Q: What does DFT (r2SCAN) give for monoclinic Y₆Ge₃Se₂S in C2/m, no. 12 ((001)-plane biaxial strain: +1.5%) (remark: without LO-TO splitting)?
A: The highest zone-center phonon frequency is 215 cm⁻¹.

Task: estimate the DFT (PBEsol) result for trigonal BaAl₂C₂ in P3̄m1, no. 164 (remark: without LO-TO splitting).
Answer: highest zone-center phonon frequency 541 cm⁻¹

Task: estimate the PET-MAD-S 1.6 (machine-learned potential) result for cubic Tl₂NaIrF₆ in Fm3̄m, no. 225 (remark: without LO-TO splitting).
Answer: highest zone-center phonon frequency 550 cm⁻¹

Task: estimate the hybrid DFT (HSE06) result for Hf2ZrVN4 in Pmmm (remark: without LO-TO splitting).
Answer: highest zone-center phonon frequency 569 cm⁻¹

Q: What does DFT (PBEsol) give for monoclinic YVO₄ in P2/c, no. 13 (remark: doubtful: it relaxed to a cell whose proportions differ from the given one's by over 8%; without LO-TO splitting)?
A: The highest zone-center phonon frequency is 799 cm⁻¹.
Measurements on YVO4 (I41/amd) find a highest zone-centre phonon of 891.1 cm⁻¹ (Raman).

Task: estimate the MACE-MPA-0 (machine-learned potential) result for monoclinic ZrW₂VC₄ in C2/m, no. 12 (remark: without LO-TO splitting).
Answer: highest zone-center phonon frequency 673 cm⁻¹

Task: estimate the MACE-MPA-0 (machine-learned potential) result for monoclinic La₄PTe₂S in P2/m, no. 10 (remark: without LO-TO splitting).
Answer: highest zone-center phonon frequency 234 cm⁻¹

Task: estimate the PET-MAD-S 1.6 (machine-learned potential) result for L12-ordered AgCu₃ (remark: without LO-TO splitting).
Answer: highest zone-center phonon frequency 218 cm⁻¹